DFT results

1. rhombohedral K3CeNp3S8 in R-3m: r²SCAN+rVV10 unsigned on-site spin magnetic moment (Ce, w/ SOC) 0.73 μ_B, unsigned on-site spin magnetic moment (Np, w/ SOC) 3.34 μ_B
2. tetragonal Ti3Pt4 in I4/mmm, uniaxial [100] strain of -1.6%: MEAM (force field) E_strained − E_unstrained 0.461 meV per atom, uniaxial stress (+ tensile, − compressive) -0.513 GPa
3. β-MnS: r²SCAN+rVV10 atomic volume 21 Å³ per atom [measured: volume = 21.95 Å³/atom (diffraction)]
4. monoclinic NaBO2 in C2/c: r²SCAN+D3(BJ) softest optical mode frequency at q = 0 (negative if unstable) 55.33 cm-1
5. cubic Cr3Si in Fm-3m, ε = +1.6% along [001], all other strain components zero: PBEsol+DMFT largest paramagnetic-state d-shell local moment at long times 0.695 μ_B, largest instantaneous d-shell magnetic moment 2.136 μ_B, QP mass enhancement 1.692
6. tetragonal Cr3S2 in I4/mmm: HSE06+D3(BJ) bulk elastic modulus 112 GPa
7. monoclinic SrSO4 in P21/c: r²SCAN C11 146 GPa, C12 37.9 GPa, C13 36.9 GPa, C22 129 GPa, C23 37.2 GPa, C33 113 GPa
8. MgMnSc4S8 in R3m, at 600 K: r²SCAN κ_lat 2.4 W/(m K), lattice thermal conductivity κ_pure of isotopically pure material 2.4 W/(m K), phonon thermal conductivity for a grain size of 100 nm 1.7 W/(m K), thermal diffusivity due to phonons 1.3 mm²/s, volumetric heat capacity at constant volume 1.86 MJ/(m³ K), heat-capacity-weighted anharmonic phonon linewidth as a percentage of frequency 4.1